First-principles data

crystal	space group	system	theory	remark	result	experiment
TlUVO6	C2	-	r2SCAN shifted to the HSE06 gap	-	E_onset (direct absorption, α = 1/μm) 3.94 eV; calculated blueshift of the absorption onset from the bandgap 0.06 eV; E_onset (direct absorption, α = 10/μm) 4.60 eV; direct contribution to the absorption coefficient at 589 nm 0.00 per μm; ideal solar cell efficiency for a 0.5 μm thick absorber with direct absorption only 0.1 %	-
CuSCN	P63mc	-	HSE06	-	calculated direct band gap 3.53 eV; crystallographic density D_x 2.81 g/cm³; formation energy with respect to competing phases 257 meV/atom	CuSCN (phase not stated): density 2843 kg/m³ (298 K); CuSCN (rhombohedral beta-CuSCN, R3m): smallest direct gap 3.84 eV (film, UV-vis absorption)
UO3(10-1)	C2/c, #15	-	r2SCAN	-	VBM depth below vacuum 8.08 eV	-
Y4Rh2In5	P2/m, #10	-	r2SCAN	-	⟨V_Bader⟩(Y) 16.5 Å³; ⟨V_Bader⟩(Rh) 24.4 Å³; ⟨V_Bader⟩(In) 30.0 Å³	-
CsGaS2-mC16	-	-	r2SCAN	-	lowest optical-branch frequency at the BZ center (negative for an imaginary mode) 34.00 cm^-1; average ε_∞ 3.529; static refractive index n(0) averaged over directions 1.879	-
macedonite (PbTiO3)	-	-	r2SCAN	-	F_vib(50 K) 57 meV/atom; F_vib(100 K) 55 meV/atom; F_vib(200 K) 42 meV/atom; F_vib(298 K) 21 meV/atom; F_vib(600 K) -81 meV/atom; F_vib(1000 K) -273 meV/atom	-
VNi4Ga	C2/m	-	r2SCAN	-	magnetic moment 0.00 μB/atom	-
Ga2Te5	I4/m, #87	uniaxial strain ∥ [100]: +1.5%	PBEsol	-	lowest optical-branch frequency at the BZ center (negative for an imaginary mode) 59.65 cm^-1	-
Ca2PtCu3Al4	P-4m2, #115	-	r2SCAN	-	ε_2^inter(0.5 eV) 113; ε_2^inter(0.75 eV) 70; ε_2^inter(1 eV) 34; ε_2^inter(1.25 eV) 23; ε_2^inter(1.5 eV) 14; ε_2^inter(2 eV) 12	-
Fm-3m KF(100) with an I4mm Pb2ZrTiO6(110) [perovskite (100)] overlayer	-	-	r2SCAN+rVV10	-	interface separation energy 0.78 J/m2; minimum distance across the interface d_min 2.11 angstrom; interface dipole Δ 3.19 eV	-
Sc8CoAg2	C2/m, #12	-	r2SCAN	-	G 34.2 GPa; elastic modulus (E) 88.0 GPa; Poisson's ratio (μ) 0.29; crystallographic density D_x 4.50 g/cm³; bulk modulus B 69.0 GPa; universal elastic anisotropy (A_U) 0.39	-
YNpO4(OH)2	P-1, #2	-	r2SCAN	-	C11 78.7 GPa; C12 5.1 GPa; C13 42.0 GPa; C22 58.5 GPa; C23 38.6 GPa; C33 111 GPa	-
C14H6K2O18Tb2	P-1, #2	C monovacancy, Wyck. 2i, x/a = 0.47, y/b = 0.66, z/c = 0.96	HSE06	further charges may be stable; 4f levels left out	(1+/0) thermodynamic transition level above the valence band edge 0.79 eV; (1+/0) thermodynamic transition level below the conduction band edge 3.74 eV	-
Cu2ZnGeS3Te	Cm, #8	-	r2SCAN	-	enthalpy of formation -0.45 eV per atom	-
LaMg3AlN4	I41/a	no spin	r2SCAN	-	enthalpy of formation -1.20 eV per atom	-
ReAu3Cu	C2/c, #15	in the MnAu3Cu lattice	HSE06	-	DOS within ~0.2 eV of E_F 0.266 states/eV per atom; spin polarisation near the Fermi level 17.91 %; largest single-site spin moment (m_max) 2.200 Bohr magnetons	-
amorphous As24Se76	-	-	r2SCAN+rVV10	a learned potential made the glass	c_v (harmonic, 100 K) 0.227 kJ/(kg K); c_v (harmonic, 150 K) 0.268 kJ/(kg K); c_v (harmonic, 200 K) 0.288 kJ/(kg K); c_v (harmonic, 250 K) 0.298 kJ/(kg K); c_v (harmonic, 300 K) 0.304 kJ/(kg K); c_v (harmonic, 400 K) 0.311 kJ/(kg K)	-
Mn2Fe3Al4	I4/mmm, #139	without spin polarization	r2SCAN	-	crystallographic density D_x 6.21 g/cm³; cohesive energy (E_coh) 3.92 eV per atom; density of states at the Fermi level 1.082 per eV per atom	-
Ta3FeRu4	Pbam, #55	-	r2SCAN	-	bulk elastic modulus 247 GPa	-
C26H18N6O12	P-1, #2	-	r2SCAN+rVV10	-	effective mass of electrons 11.00 m_0	-
Y3AgSnS7	P63, #173	-	r2SCAN	-	electron eff. mass (ab plane) 1.5 m_0; electron effective mass along [001] 0.39 m_0	-
orthorhombic perovskite EuNbO3	-	-	r2SCAN	-	bare intraband plasma frequency ħω_p 4.24 eV; lowest plasmon energy 2.34 eV; extent of the optically clear region above the plasmon energy 0.00 eV; plasmonic quality factor −ε_1/ε_2 at 633 nm 0.63; solar absorptance of an opaque sample 52 %; visible light transmittance of a 10 nm film 82 %	-
half-Heusler ZrCoBi	-	valence-band holes	PBEsol on HSE06 bands + SOC	-	charge-carrier drift mobility μ at a temperature of 300 K 130 cm²/(V s); 300 K thermoelectric weighted mobility (μ_W) 180 cm²/(V s); diffusivity at 300 K 3.4 cm²/s; momentum relaxation time at 300 K 63 fs; acoustic phonon contribution to resistivity (to the nearest 5%) 20; transport effective mass at 300 K 0.83 m_0	-
Na2Li2NiTeO6	C2, #5	-	HSE06	-	calculated electronic band gap 4.22 eV	-
Pm-3m NdZn(100)/R-3m BaTiF6(10-10) Schottky contact	-	-	r2SCAN+rVV10 with HSE06 band edges	this method failed a lab check: a barrier's change between two metals on one substrate; 4f levels left out	Schottky barrier Φ_n 0.48 eV; Schottky barrier Φ_p 6.16 eV	-
Li2Sn2S3	C2/m	-	HSE06	-	calculated electronic band gap 0.71 eV	-
LaMg3Rh4	P4/mmm, #123	-	r2SCAN	-	DOS(E_F) 0.55 per eV per atom	-
C10H12CoN2O8S2	C2/c, #15	-	r2SCAN+rVV10 shifted to the HSE06 gap	-	refractive index along the b axis at 589 nm 1.62; refractive index n_a at 589 nm 1.63; n(589 nm, E ⊥ ab) 1.74	-
NaIn2Cl3	Immm, #71	-	LAK	-	direction-averaged hole mass m_h (harmonic mean) 0.699 m_0	-
Lu2Si2O7	P21/c, #14	n-type carriers	HSE06 + SOC	-	Seebeck coefficient at 900 K and a carrier concentration of 1e+18 cm⁻³ -537 μV K⁻¹; Seebeck coefficient at 900 K and a carrier concentration of 1e+19 cm⁻³ -340 μV K⁻¹; Seebeck coefficient at 900 K and a carrier concentration of 1e+20 cm⁻³ -158 μV K⁻¹	-
CuMg30AlO32	P4/mmm, #123	-	r2SCAN	-	Al quadrupolar coupling magnitude 11.2 MHz; maximum aluminum nuclear quadrupole resonance (NQR) frequency 3.35 MHz	-
CaFeCoC2	I-4m2, #119	-	r2SCAN	-	reflectivity at 450 nm 41 %; reflectivity at 550 nm 45 %; reflectivity at 633 nm 44 %; reflectivity at 650 nm 43 %	-